formula  space group  case  experiment  theory  remark  result
Y2PtTe  R-3m  -  -  r2SCAN+rVV10  -  interband ε2 (3 eV) 7.2; interband ε2 (5 eV) 7.6
cassiterite (SnO2)  -  F–F defect pair (FO–FO)  -  PBE0  -  binding energy (positive if they attract) (F_O(+1) + F_O(+1) → F_O–F_O(+2)) -0.24 eV
monoclinic Ba4BiAsBr2  P2/m  -  -  r2SCAN+rVV10  -  energy above hull 38 meV/atom; cohesive energy 3.97 eV/atom; density 5.11 g/cm³; formation energy with spin-orbit coupling -1.780 eV/atom
orthorhombic MgPdGa4  Cmcm  -  -  DFT-r2SCAN  -  unscreened plasma energy of free electrons 5.71 eV; least unscreened plasma energy over polarisations 4.87 eV; lowest plasmon 14.14 eV; plasmonic quality −ε1/ε2 at 633 nm 0.39; sunlight absorbed by an opaque piece 26 %; daylight through a 10 nm film 12 %
AlPSe  C2/m  -  -  r2SCAN+rVV10  -  gap slope with pressure -101 meV/GPa; theoretical gap slope with log volume 1.68 eV; theoretical least direct gap slope with log volume 1.58 eV; hydrostatic bulk modulus 16.6 GPa
hexagonal ZrO  -  hole-type charge carriers  -  r2SCAN + spin-orbit coupling  The undoped crystal's own electrons and holes change the coefficient by 10 μV/K or more up to 10²⁰ per cm³ at 300 K, up to 10²¹ at 600 K and up to 10²¹ at 900 K, and the second set's often at heavier doping and lower temperature too. Those values hang on the overlap, and on giving electrons and holes the same relaxation time. r2SCAN can close a real gap. HSE06 gives these bands no gap  highest power factor over relaxation time (300 K) 2.1 ×10¹⁰ W/(m K² s); highest power factor over relaxation time (600 K) 7.8 ×10¹⁰ W/(m K² s); highest power factor over relaxation time (900 K) 16 ×10¹⁰ W/(m K² s)
monoclinic Ag2CdSiS3Te  Cm  -  -  DFT-PBEsol  -  mean electron mass 0.15 electron masses
BaZn2Si2O7  Cmcm  Al on Si's site  -  r2SCAN with HSE06 band edges  further charges may be stable  emission width at 300 K (electron capture at charge 0) 0.69 eV
Ti5Ga2As  Amm2  -  -  DFT-r2SCAN  -  elastic constant (C11) 255 GPa; elastic constant (C12) 56.3 GPa; elastic constant (C13) 55.0 GPa; elastic constant (C22) 263 GPa; elastic constant (C23) 101 GPa; elastic constant (C33) 270 GPa
BaV2O4(SeO3)2·H2O  P21/c  -  -  DFT-r2SCAN  -  energy of formation -1.85 eV per atom
Cs4Ag2BiSb  Amm2  -  -  r2SCAN+rVV10 shifted to the HSE06 gap  -  theoretical onset above band gap 0.20 eV; onset of direct absorption at 10 per μm 2.13 eV; direct absorption at 589 nm 6.2 per μm; efficiency of an ideal solar cell 0.5 μm thick by direct absorption 24.1 %
tetragonal CuInS2(101) with a hexagonal TlInS2(0001) overlayer  -  -  -  r2SCAN+rVV10  -  work of separation 0.443 J/m²; shortest distance across 2.90 Å; interface dipole -1.49 eV
Mg2CdSe3  Cc  holes  -  HSE06 + spin-orbit coupling  -  highest power factor over relaxation time (300 K) 9.3 ×10¹⁰ W/(m K² s); highest power factor over relaxation time (600 K) 24 ×10¹⁰ W/(m K² s); highest power factor over relaxation time (900 K) 36 ×10¹⁰ W/(m K² s)
monoclinic SrGeS2  Pm  -  -  DFT-r2SCAN  signs depend on the cell's orientation  Pockels coefficient (r23) 1.68 pm/V; Pockels coefficient (r53) -1.47 pm/V; Pockels coefficient (r33) -1.09 pm/V; Pockels coefficient (r13) 1.03 pm/V
rhombohedral YTaN2  R-3m  -  -  DFT-r2SCAN  -  permittivity at 633 nm (ε1) -15; permittivity at 633 nm (ε2) 8.0
hexagonal NaBeN  P63/mmc  -  -  DD-RSH-CAM  -  theoretical smallest direct gap 2.999 eV
hexagonal InS  P63/mmc  -  InS (orthorhombic, Pnnm): smallest direct gap = 2.58 eV (single crystal, 10 K, optical absorption)  r2SCAN+rVV10  -  theoretical least direct gap 1.16 eV
tetragonal Al2Sn(BO3)2F2  I41/amd  B monovacancy (VB), at the chemical potential limit most favorable to the defect  -  r2SCAN with HSE06 band edges  -  formation energy with Fermi level at valence band top (charge +2) 6.59 eV; formation energy with Fermi level at valence band top (charge +1) 6.12 eV; formation energy with Fermi level at valence band top (charge 0) 7.55 eV; formation energy with Fermi level at valence band top (charge -1) 8.07 eV; formation energy with Fermi level at valence band top (charge -3) 14.07 eV
tetragonal WSbBi  I4/mmm  +1.6% strain applied along the [001] axis  -  rev-vdW-DF2  -  volume 25.9 Å³ per atom
A15 Ta3Sb  -  -  -  DFT-r2SCAN  without LO-TO splitting  top optical phonon 217 cm⁻¹
tetragonal Cd4HgSeTe4  I-4m2  -  -  DFT-PBEsol  -  bulk modulus 43 GPa
hexagonal CaCuAs  P63/mmc  hole-type charge carriers  -  HSE06 + spin-orbit coupling  -  highest power factor over relaxation time (with a coefficient of at least 100 microvolt per K, 300 K) 3.2 ×10¹⁰ W/(m K² s); highest power factor over relaxation time (with a coefficient of at least 100 microvolt per K, 600 K) 12 ×10¹⁰ W/(m K² s)
monoclinic YTa2O5N (010)  Pc  -  -  DFT-r2SCAN  -  surface energy 1.82 J/m²
monoclinic CsYTiSe4  P21/m  -  -  r2SCAN+rVV10  -  mean Bader charge (Cs) 0.82 e; mean Bader charge (Y) 1.98 e; mean Bader charge (Ti) 1.65 e; mean Bader charge (Se) -1.11 e